Simulation summary

CoFe₃Sc₂ [#194] by PBE -> E_form -0.29 eV per atom
AgAl [#164] by PBE -> cell volume per atom 17.2 Å3/atom [experiment: AgAl (R-3m): volume 17.18 Å³/atom (diffraction)]